DFT results

We ran r2SCAN on BeMg₃SeTe₃ (space group Cm, no. 8) and found that its unit cell dimension a is 15.88 Å, its cell length b is 4.335 Å, its lattice parameter c is 7.567 Å, its mass per unit volume is 3.901 g/cm^3, its mean distance to the closest neighbouring atom is 2.543 Å and its β (conventional cell) is 117.3 °.
We ran r2SCAN on MnNi₆Al (space group P4/mmm, no. 123) and found that its main component V_zz of the EFG tensor at Mn is 0.03 ×10²¹ V/m², its main component V_zz of the EFG tensor at Al is -0.12 ×10²¹ V/m², its (V_xx − V_yy)/V_zz at the Al site is 0.00, its Al quadrupolar coupling constant C_Q (absolute value) is 0.413 MHz and its highest nuclear quadrupole resonance frequency of aluminum is 0.124 MHz.
When KLa₃Sc₂Ru₄As₄O₅ (space group P4/mmm, no. 123) is calculated with r2SCAN, the E_form is -2.15 eV per atom.
When Au₈Zn₂Ga (space group C2/m, no. 12) is calculated with r2SCAN, the orbital-resolved DOS at E_F for Au 5d (eV⁻¹ per Au atom) is 0.072, the orbital-resolved DOS at E_F for Zn 3d (eV⁻¹ per Zn atom) is 0.005, the orbital-resolved DOS at E_F for Ga 4s (eV⁻¹ per Ga atom) is 0.14 and the orbital-resolved DOS at E_F for Ga 4p (eV⁻¹ per Ga atom) is 0.35.
When LuCuIn (space group P-62m) is calculated with r2SCAN, the real permittivity ε′ at 633 nm is -4.0 and the ε_2 at 633 nm is 17.
We ran r2SCAN on TiNi₃H (space group Pm3̄m, no. 221) and found that its root mean square Fermi velocity is 1.45 10⁵ m/s, its plasma frequency along the a axis is 2.71 eV, its plasma frequency along the b axis is 2.71 eV and its plasma frequency along the c axis is 2.71 eV.
When a substitutional silicon impurity at the phosphorus site in AgP₁₅ (space group P1̄, no. 2) (2i Wyckoff site with reduced coordinates (0.37, 0.55, 0.63)) is calculated with HSE06, the (0/−) charge transition level above the VBM is 0.69 eV and the (0/−) charge transition level below the CBM is 0.96 eV.
We ran r2SCAN+rVV10 on P43212 Cu2S(100) on Pnma MoO3(100) and found that its work of interfacial separation is 0.47 J/m2, its closest atomic contact across the interface is 1.92 Å and its interfacial dipole is -1.45 eV.
We ran HSE06 on MnF₂ (space group Pbcn, no. 60) and found that its size of the largest magnetic moment inside any manganese atomic sphere is 4.25 μ_B. As measured, MnF2 (P42/mnm) has an ordered moment of 5.12 μB (for Mn, neutron powder diffraction).
We ran r2SCAN on TaCo₄Ga₃ (space group I4/mmm, no. 139) and found that its elastic tensor component C11 is 338 GPa, its elastic tensor component C12 is 102 GPa, its elastic tensor component C13 is 153 GPa, its elastic tensor component C33 is 298 GPa, its elastic tensor component C44 is 120 GPa and its elastic tensor component C66 is 75.0 GPa.
When LiCaPdF₆ (space group P4₂nm, no. 102) is calculated with r2SCAN, the energy above the hull (EAH) is 69 meV atom⁻¹, the cohesive energy per atom is 4.18 eV per atom and the mass per unit volume is 3.78 g/cm^3.
We ran r2SCAN with HSE06 band edges on antisite gallium on the indium sublattice in ordered In₀.₂₅Ga₁.₇₅O₃ (space group P1̄, no. 2) (at the allowed chemical potentials that minimize its formation energy) and found that its ΔH_f (E_F = E_VBM + E_g/2) is -0.05 eV.